First-principles data

r2SCAN gives ordered PbZr$_{0.5}$Ti$_{0.5}$O$_3$ in P4mm, no. 99 a total (electronic + ionic) dielectric constant of 112.0. As measured, PbZr0.5Ti0.5O3 (tetragonal perovskite, mainly c-axis oriented, slight rhombohedral content, P4mm) has a static permittivity of 250 (film, along c, 300 K, LCR meter).